{"formula": "ordered ZrS₁.₇₅Te₀.₂₅", "sg": "R3m", "xc": "HISS", "calculated band gap [eV]": 1.07}
{"formula": "Ca₂CuIrN₂", "sg": "Pmmm", "xc": "r2SCAN", "average QTAIM atomic volume of Ca [Å^3]": 12.7, "average QTAIM atomic volume of Cu [Å^3]": 17.6, "average QTAIM atomic volume of Ir [Å^3]": 25.4, "average QTAIM atomic volume of N [Å^3]": 13.7}
{"formula": "P6₃/mmc C(0001) deposited on R3̄m BaNiF₆(112̄0)", "xc": "r2SCAN+rVV10 with HSE06 band edges", "remark": "this method failed a lab check: a barrier's change between two metals on one substrate", "E_c − E_F at the interface [eV]": 0.53, "E_F − E_v at the interface [eV]": 3.45}
{"formula": "Ag₃Sn", "sg": "Amm2", "xc": "r2SCAN", "bulk modulus K [GPa]": 86}
{"formula": "ordered Ba₀.₅Sr₀.₅RhIn₂", "sg": "Amm2", "xc": "r2SCAN", "C44 [GPa]": 25.6, "C55 [GPa]": 30.0, "C66 [GPa]": 51.1}
{"formula": "OSr₃Zn", "sg": "Pm3̄m", "xc": "SevenNet-0 (machine-learned potential)", "lowest Γ-point phonon frequency excluding acoustic modes (imaginary reported as negative) [cm^-1]": 49.03}
{"formula": "orthorhombic stannous sulfide", "sg": "Pnma", "case": "+2.4% biaxial strain in the (010) plane", "experiment": "unstrained SnS (Pnma): thermal conductivity 2.42 W/(m K) (single crystal, 300 K, light flash and DSC)", "xc": "PET-OMat-S (machine-learned potential)", "lowest Γ-point phonon frequency excluding acoustic modes (imaginary reported as negative) [cm^-1]": 26.08, "average lattice thermal conductivity at 300 K [W m⁻¹ K⁻¹]": 1.780, "average lattice thermal conductivity of the isotopically pure crystal at 300 K [W m⁻¹ K⁻¹]": 1.810}
{"formula": "indium pyrosilicate", "sg": "C2/m", "case": "+2% uniaxial strain along [001], other dimensions held", "xc": "DD-PBE0", "remark": "doubtful: the step to a band edge, which was taken from another method's bands, may not hold here", "calculated band gap [eV]": 6.04}
{"formula": "AlS₅ScSr₂", "sg": "Cmc2₁", "case": "at 600 K", "xc": "r2SCAN", "frequency ω at which the normalized cumulative κ_L of 100 nm grains reaches 50% [cm^-1]": 64, "frequency ω at which the normalized cumulative κ_L of 100 nm grains reaches 90% [cm^-1]": 220}
{"formula": "CsNiO2", "sg": "Cmce", "xc": "r2SCAN+U", "net spin moment [μB per atom]": 0.00}
{"formula": "Ag₂Al₇CaLa₂", "sg": "R3̄m", "xc": "r2SCAN", "width of the energy range where the principal components of Re ε differ in sign [eV]": 0.00, "average interband ε₂ between 800 and 2500 nm": 36}
{"formula": "As₂La₄NbTe", "sg": "P2/m", "xc": "r2SCAN", "volume [A^3/atom]": 30.9}
{"formula": "B₂BaRh₂", "sg": "I4/mmm", "case": "B vacancy (V_B) diffusion, path: the easiest that leads in all three directions", "xc": "r2SCAN on a learned potential's paths", "energy barrier for 3D migration [eV]": 4.49}
{"formula": "C₁₂H₁₂BiBr₃N₂", "sg": "P1̄", "xc": "r2SCAN+rVV10", "shear modulus μ [GPa]": 7.1, "tensile modulus [GPa]": 18.3, "negative ratio of transverse to axial strain": 0.30, "density ρ [g cm⁻³]": 2.75, "bulk modulus of elasticity [GPa]": 10.5, "universal anisotropy index A^U": 12}
{"formula": "BaSrAl2", "sg": "Cmcm", "case": "(110) surface, 4.4 Å film", "xc": "PET-OMAD-S (machine-learned potential)", "surface formation energy [J m⁻²]": 0.57}
{"formula": "AuOScY₂", "sg": "P4/mmm", "xc": "r2SCAN", "total DOS at the Fermi energy calculated with SOC [per eV per atom]": 0.84}